First-principles data

r2SCAN run on La3Tc2O10 (space group C2/m, no. 12) finished: electrons per atom (filled shells, La 5d) = 1.1, band centre from the valence band top (filled shells, La 5d) = -3.88 eV, electrons per atom (filled shells, La 4f) = 0.2, band centre from the valence band top (filled shells, La 4f) = -2.78 eV, electrons per atom (filled shells, Tc 4d) = 4.5, band centre from the valence band top (filled shells, Tc 4d) = -5.22 eV
HSE06+D3(BJ) run on tetradymite-type Sb2SeTe2, Cl substitutional on Te (Cl_Te), 1 of 14 replaced finished: calculated widest gap near the Fermi level = 0.411 eV, calculated gap between filled and empty levels = 0.000 eV; vs expt.: undoped Sb2SeTe2 (R-3m): band gap 0.34 eV (296 K, optical transmission)
r2SCAN + SOC run on Cu2CdSiSe2S2 (space group Fmm2, no. 42) (remark: The undoped crystal's own electrons and holes change the coefficient by 10 μV/K or more up to 10¹⁸ per cm³ at 900 K, and the second set's often at heavier doping and lower temperature too. Those values hang on the gap, and on giving electrons and holes the same relaxation time. r2SCAN usually makes a gap too narrow. HSE06 gives these bands a gap of 1.86 eV) finished: undoped Seebeck coefficient (600 K) = -640 μV/K, undoped Seebeck coefficient (900 K) = -422 μV/K
r2SCAN+rVV10 shifted to the HSE06 gap run on Ba2Sb4SiS10 (space group P42/mbc, no. 135) finished: refractive index at long wavelengths = 2.71, electronic permittivity = 7.32, refractive index at 589 nm = 2.97, birefringence at long wavelengths = 0.109, birefringence at 589 nm = 0.148, onset of direct absorption at 1 per μm = 2.60 eV
r2SCAN run on ZnMnSe2 (space group I-42d, no. 122) finished: largest altermagnetic splitting = 0.22 eV, mean altermagnetic splitting = 0.025 eV, lead of the best altermagnetic order over the best other = 16.6 meV per magnetic atom
r2SCAN + SOC run on monoclinic La2Ti2O7, electron transport finished: highest power factor over relaxation time (300 K) = 5.1 ×10¹⁰ W/(m K² s), highest power factor over relaxation time (600 K) = 13 ×10¹⁰ W/(m K² s), highest power factor over relaxation time (900 K) = 15 ×10¹⁰ W/(m K² s)
r2SCAN+rVV10 run on ordered TlBr0.5Cl0.5 (space group Fm-3m, no. 225) finished: nearest neighbours (Tl–Br) = 3.35 Å, nearest neighbours (Tl–Cl) = 3.35 Å
r2SCAN shifted to the HSE06 gap run on Na2Ni2PaS4 (space group C2/m, no. 12) finished: calculated onset above band gap = 0.03 eV, onset of direct absorption at 10 per μm = 0.93 eV, direct absorption at 589 nm = 20 per μm, efficiency of an ideal solar cell 0.5 μm thick by direct absorption = 27.9 %
PBEsol run on GdLa2O3 (space group P-3m1, no. 164) finished: transverse speed of sound in a polycrystal = 3.011 km/s, elastic Debye temperature = 398.5 K
r2SCAN run on LaB2O4Cl(001) surface (space group P-1, no. 2), Cl-terminated, with La beneath, from the bulk band edges finished: surface ionization energy = 8.32 eV
r2SCAN run on TbCr2Si2 (space group I4/mmm, no. 139) finished: unscreened plasma energy of free electrons = 3.08 eV, least unscreened plasma energy over polarisations = 2.66 eV, lowest plasmon = 16.98 eV, sunlight absorbed by an opaque piece = 51 %, daylight through a 10 nm film = 23 %, width of hyperbolic range = 0.00 eV
r2SCAN+rVV10 run on 1L indium monoselenide supported on aluminum(110) finished: unrelaxed work of separation = 0.453 J/m², spacing = 2.70 Å, work function of the contact = 4.071 eV
r2SCAN run on Ru3PtNi2(100) surface (space group Pmma, no. 51), 3.7 Å thick finished: mean distance to the nearest neighbour = 2.440 Å, distance between the film's outermost nuclei = 2.099 Å, shortest distance between two atoms = 2.391 Å
r2SCAN run on Ta5Cr4Fe (space group P4/mmm, no. 123) finished: states at Fermi level with spin-orbit coupling = 0.65 per eV per atom, cohesive energy with spin-orbit coupling = 5.58 eV/atom
r2SCAN run on Y2Pd4GaSi3 (space group P-4m2) (remark: metallic, and in good metals electrons carry most of the heat) finished: bulk over shear modulus = 2.95, longitudinal sound speed = 5.26 km/s, transverse sound speed = 2.54 km/s, mean sound speed = 2.85 km/s, Debye temperature = 328 K, minimum lattice thermal conductivity = 0.86 W/(m K)
r2SCAN+rVV10 run on C11H14Cl2F4N2OOs (space group P-1) finished: magnetic moment = 0.06 μB per atom
r2SCAN run on BaZn2SnGe (space group I4mm), 119Sn Mössbauer spectrum finished: isomer shift against CaSnO3 or SnO2 (Sn) = 1.86 mm/s, quadrupole splitting (Sn) = -0.91 mm/s, field gradient Vzz (Sn) = 11.0 ×10²¹ V/m², field gradient's asymmetry (Sn) = 0.00
r2SCAN run on CuAg5Ga4 (space group C2/m, no. 12) finished: formation energy = 0.08 eV per atom
r2SCAN run on Mg5Ni4Ag (space group P4/mmm, no. 123) finished: field gradient Vzz (Ag) = 1.81 ×10²¹ V/m², field gradient's asymmetry (Ag) = 0.00
r2SCAN+rVV10 run on C13H13NO3S (space group P21, no. 4) finished: volume = 9.6 Å³ per atom
r2SCAN run on Co9Si4B2 (space group I-42m) (remark: metallic, and in good metals electrons carry most of the heat) finished: bulk over shear modulus = 1.97, longitudinal sound speed = 7.35 km/s, transverse sound speed = 4.05 km/s, mean sound speed = 4.51 km/s, Debye temperature = 624 K, minimum lattice thermal conductivity = 1.9 W/(m K)
r2SCAN run on AgCrS2(11-20) surface (space group R3m, no. 160) finished: surface energy = 0.76 J/m²
r2SCAN run on Ni2ZnGe2 (space group P-3m1, no. 164) finished: mean Bader basin volume (Ni) = 12.2 Å³, mean Bader basin volume (Zn) = 12.3 Å³, mean Bader basin volume (Ge) = 16.0 Å³
r2SCAN+rVV10 run on P63/mmc SrCuAs(0001) on P63/mmc BN(0001) finished: work of separation = 0.364 J/m², shortest distance across = 3.05 Å, interface dipole = 0.334 eV